How well do first-principles methods describe V2B3 (Cmcm)?

Formation energy
- calculated, SOGGA: -0.895 eV/atom
- calculated, GGA-PBEsol: -0.86 eV/atom
- calculated, RPA@r²SCAN: -0.776 eV/atom
- calculated, MACE-MPA-0 (machine-learned potential): -0.8 eV/atom
- calculated, HSE: -0.905 eV/atom
- calculated, GGA-PBE: -0.806 eV/atom
- calculated, r²SCAN+rVV10: -0.861 eV/atom
- calculated, PET-MAD-S 1.6 (machine-learned potential): -0.867 eV/atom
- calculated, r²SCAN: -0.848 eV/atom
- measured: -82.5 kcal/mol, or -0.716 eV/atom (formation enthalpy, 298 K)

Volume
- calculated, GGA-PBE: 8.32 Å³/atom
- calculated, GGA-PBEsol: 8.13 Å³/atom
- calculated, r²SCAN+D3(BJ): 8.109 Å³/atom
- calculated, r²SCAN+rVV10: 8.196 Å³/atom
- calculated, HSE: 8.084 Å³/atom
- calculated, SOGGA: 8.101 Å³/atom
- calculated, PET-OMat-S (machine-learned potential): 8.35 Å³/atom
- calculated, PET-MAD-S 1.6 (machine-learned potential): 8.213 Å³/atom
- calculated, r²SCAN: 8.23 Å³/atom
- calculated, MACE-MPA-0 (machine-learned potential): 8.363 Å³/atom
- calculated, SOGGA11: 8.739 Å³/atom
- measured: 8.41 Å³/atom (diffraction)

Heat capacity at 300 K
- calculated, r²SCAN: 80 J/(K mol V2B3)
- measured: 83 J/(mol K) (heat capacity, 298 K)